{"formula": "In3 La1", "sg": "Pm-3m", "experiment": "superconducting temperature 0.71 K", "xc": "isotropic Eliashberg theory in r2SCAN", "superconducting temperature by isotropic Eliashberg theory in r2SCAN [K]": 1.4}